DFT results

formula	space group	system	functional	remark	result	measured
Tm₂Mn₂O₇	Fd3̄m, cubic	-	HSE	4f levels left out	computed smallest valence-to-conduction band separation at the same k-point 2.74 eV	-
MgGa₂Te₃Se	P1, triclinic	-	HSE	-	computed energy band gap 2.26 eV	-
Zr₂Ni₂Bi	P4/mbm, tetragonal	-	r²SCAN	-	Bi 6p electron count per atom (filled states) 3.6; occupied Bi 6p band center relative to the Fermi level -4.01 eV	-
Na7VO6	Pna21	(201) surface	r²SCAN	-	surface energy per unit area 0.50 J m-2	-
CaTiO3	Cmcm	-	HSE	-	high-frequency dielectric constant ε∞ 5.03; index of refraction (n) 2.24; birefringence 0.011; electronic zero-frequency reflectivity R(0) 0.147; electronic part of the polarisability (αel) 7.65 Å³ per formula unit	CaTiO3 (Pnma): electronic permittivity 6 (square of refractive index); CaTiO3 (perovskite, Pnma): size of the birefringence 0.017 (at 589 nm); CaTiO3 (perovskite, optically isometric): refractive index 2.38 (at 589 nm, stabilised by a few per cent calcium aluminate in solid solution)
RbKCl2	Fm-3m	(110) surface, 5.4 Å film	HSE	-	computed minimum direct energy gap 5.358 eV	-
Ba₂IrPdO₆	Fm3̄m, cubic	at the lattice parameters of Ba₂IrNiO₆	GGA-PBEsol	doubtful	isotropic Poisson ratio (VRH) 0.386; vL (polycrystal) 5.299 km s⁻¹; speed of sound (shear waves, polycrystal) 2.287 km s⁻¹; Debye characteristic temperature from elastic data 330.0 K	-
TiSiC2	R3m	-	SOGGA	-	wavenumber of the lowest-lying optical phonon at the Brillouin zone centre (negative if imaginary) 159.9 1/cm; average electronic part of the relative permittivity 13.42; direction-averaged n(0) 3.663	-
CuScHfS₄	Imma, orthorhombic	-	r2SCAN+SOC	The undoped crystal's own electrons and holes change the coefficient by 10 μV/K or more up to 10¹⁸ per cm³ at 300 K, up to 10¹⁹ at 600 K and up to 10²⁰ at 900 K, and the second set's often at heavier doping and lower temperature too. Those values, of which some even have their sign reversed, hang on the gap, and on giving electrons and holes the same relaxation time. r2SCAN usually makes a gap too narrow. HSE06 gives these bands a gap of 0.89 eV	Seebeck coefficient S of the undoped material at 300 K -138 μV K⁻¹; Seebeck coefficient S of the undoped material at 600 K -52 μV K⁻¹; Seebeck coefficient S of the undoped material at 900 K -30 μV K⁻¹	-
SrCaCr₂O₈	I4̄m2, tetragonal	electron transport	HSE06+SOC	-	highest power factor normalised by the relaxation time at 300 K 4.6 ×10¹⁰ W/(m K² s); highest power factor normalised by the relaxation time at 600 K 12 ×10¹⁰ W/(m K² s); highest power factor normalised by the relaxation time at 900 K 19 ×10¹⁰ W/(m K² s)	-
NbTaSi2C4	P3m1	-0.8% uniaxial strain along [11-20]	BEEF-vdW	-	density of states N(E) averaged over approximately EF ± 0.2 eV 0.393 states/eV per atom; ΔE vs. the undeformed cell 0.849 meV atom⁻¹; σ_uniaxial (tensile > 0) -2.607 GPa	-
CuGaI₄	I4̄, tetragonal	electron transport	r2SCAN+SOC	-	highest power factor normalised by the relaxation time at 300 K 10 ×10¹⁰ W/(m K² s); highest power factor normalised by the relaxation time at 600 K 24 ×10¹⁰ W/(m K² s); highest power factor normalised by the relaxation time at 900 K 30 ×10¹⁰ W/(m K² s)	-
KCd4V3O12	Cc	-	r²SCAN	-	electron density-of-states effective mass 4.8 m_e; effective density of states for electrons at T = 300 K 2.7e+20 cm⁻³; energy offset of the second conduction band from the first 0.17 eV; effective mass of holes 4.0 m_e; hole DOS mass mdh 4.7 m_e; effective valence band density of states (300 K) 2.5e+20 cm⁻³	-
ScMo	Pm3̄m, cubic	start: r²SCAN	G0W0@r2SCAN	-	G0W0 electron lifetime at 2 eV 4.6 fs; mean free path for inelastic scattering of 2 eV electrons at the G0W0 level 3.0 nm; inelastic lifetime τ of 2 eV holes in the G0W0 approximation 2.0 fs; hole λ_inel (2 eV, G₀W₀) 0.8 nm; mean free path for inelastic scattering of 5 eV electrons at the G0W0 level 0.6 nm	-
tau-boride Ta₂Ni₂₁B₆	-	-	r²SCAN	-	shear modulus G 101 GPa; elastic modulus 268 GPa; Poisson's coefficient ν 0.33; calculated density 9.73 g cm⁻³; K 262 GPa; universal elastic anisotropy index 0.00	-
Sc₇Pd₃₉Sn₈SiB(101) slab	Imm2, orthorhombic	-	r²SCAN	-	surface energy per unit area 1.34 J m-2	-
Na₂Cu(AsO₄)(CO₃)	P2₁/m, monoclinic	-	HSE	-	computed energy band gap 2.45 eV	-
anti-ThCr2Si2-type La₂BiO₂	-	-	r2SCAN+rVV10	-	net magnetization 0.00 μB per atom	-
Ba₂Bi₂CuMgF₁₄	C2/c, monoclinic	-	r2SCAN+U	-	Cu 3d electron count per atom (filled states) 9.1; occupied Cu 3d band center relative to the valence band maximum -2.75 eV; F 2p electron count per atom (filled states) 5.7; occupied F 2p band center relative to the valence band maximum -2.58 eV	-
K₂Sc₂NpS₆	C2/m, monoclinic	-	r2SCAN+rVV10 shifted to the HSE06 gap	-	absorption threshold for vertical transitions at α = 1 μm⁻¹ 3.16 eV; computed onset–gap separation (E_onset − E_gap) 0.25 eV; absorption threshold for vertical transitions at α = 10 μm⁻¹ 3.77 eV; direct absorption coefficient at 589 nm 0.00 per μm; limiting efficiency of a 0.5-micrometre-thick solar cell based on the direct absorption spectrum 2.6 %	-
CaGeO3 perovskite	Pnma	-	r²SCAN	-	mean atomic volume 10.4 A^3/atom	volume 10.32 Å³/atom (diffraction)
MoNi₃Zn₂	P4/mmm, tetragonal	-	mBEEF	-	mean atomic volume 11.9 A^3/atom	-
TiCoNiIr	Pmmm	-	r²SCAN	-	bulk modulus K 225 GPa	-
Ag₂HgSI₂	Cmc2₁, orthorhombic	-	r2SCAN+rVV10	-	pressure coefficient of the band gap dE_g/dP 47.3 meV/GPa; computed bandgap volume deformation potential αV -1.40 eV; computed direct-gap volume deformation potential aV -2.29 eV; K 29.6 GPa	-